Simulation summary

We ran r2SCAN+rVV10 with HSE06 band edges on a NaCl(110) (Fm-3m)/AlGaAs2(100) (P-4m2) [zincblende (110)] heterostructure, fit 4 and found that its ΔEv (film relative to the substrate) is -4.32 eV and its ΔEc (film relative to the substrate) is 0.620 eV. We ran r2SCAN meta-GGA on CaYAlO4 (I4mm) (remark: signs depend on the cell's orientation) and found that its bare electronic contribution to r33 is -0.68 pm/V, its bare electronic contribution to r13 is 0.38 pm/V and its bare electronic contribution to r51 is 0.37 pm/V. When Fr2NaEuI6 (Fm-3m) is calculated with r2SCAN+rVV10, the local magnetic moment on Eu is 6.43 Bohr magnetons and the local magnetic moment on I is -0.06 Bohr magnetons. We ran r2SCAN meta-GGA on monoclinic MgCu2SiSe2S2 (C2) (remark: signs depend on the cell's orientation) and found that its r63 (ionic) is -0.41 pm/V, its r32 (ionic) is -0.37 pm/V, its r52 (ionic) is -0.33 pm/V, its r12 (ionic) is 0.36 pm/V, its r43 (ionic) is -0.25 pm/V and its r61 (ionic) is 0.06 pm/V. We ran r2SCAN+rVV10 shifted to the HSE06 gap on monoclinic Rb2CsBP2 (C2/c) and found that its refractive index (589 nm, 51° from c) is 2.06, its refractive index along the b axis at 589 nm is 2.07 and its refractive index for 589 nm light polarised at an angle of 30° to the a-axis is 2.94. When orthorhombic Ru3La7 (Pnma) is calculated with r2SCAN meta-GGA, the La 5d partial density of states at the Fermi level per eV per La atom is 0.79, the La 4f partial density of states at the Fermi level per eV per La atom is 0.071 and the Ru 4d partial density of states at the Fermi level per eV per Ru atom is 0.32. When monoclinic RhPd2Te4 (C2/m) is calculated with r2SCAN meta-GGA, the mean net atomic charge of Pd from Bader analysis is -0.12 e, the mean net atomic charge of Rh from Bader analysis is -0.17 e and the mean net atomic charge of Te from Bader analysis is 0.10 e. When B2 AlRh ((111) plane strained biaxially by +1%) is calculated with HSE06 hybrid DFT, the electronic density of states near the Fermi level (within about 0.2 eV) is 0.177 states/eV per atom, the average electron speed at the Fermi level is 7.834 10⁵ m/s, the total energy per atom referenced to zero strain is 3.273 meV per atom and the average in-plane stress (σxx + σyy)/2 (tensile > 0) is 4.030 GPa. When tetragonal LuLiF4 (I41/a) is calculated with r2SCAN meta-GGA, the absolute value of the nuclear quadrupole coupling constant of lutetium is 458 MHz, the highest pure quadrupole resonance frequency of lutetium is 98.1 MHz, the EFG Vzz (F) is -3.67 ×10²¹ V/m² and the ηQ(F) is 0.57. When orthorhombic Zn3Au5 (Cmmm) is calculated with r2SCAN meta-GGA, the minimum gold–zinc bond distance d_min is 2.61 Å and the closest Au–Au contact distance is 2.78 Å. When CdSb-type ZnSb is calculated with r2SCAN+rVV10, the ΔHf is -0.06 eV atom⁻¹. Experiment gives ZnSb (Pbca) a formation enthalpy of -3.5 kcal/mol, or -0.0759 eV/atom (298 K). We ran r2SCAN meta-GGA on orthorhombic ZnCoY (Pnma) and found that its ΔHf is -0.17 eV atom⁻¹. When monoclinic YRb2CsCl6 (P21/c) is calculated with r2SCAN meta-GGA, the r²SCAN energy gap without spin-orbit interaction is 5.80 eV. When cubic SrF2 (Fm-3m) is calculated with OFR2, the average volume per atom is 15.9 Å3/atom. In experiments on it, the volume is 15.54 Å³/atom (diffraction). We ran r2SCAN meta-GGA on Mg2CdZnTe4 (Pm) and found that its average electron effective mass is 0.14 m0. We ran HSE06 hybrid DFT on triclinic Pt3Cu2O8 (P-1) and found that its theoretical E_gap is 2.29 eV.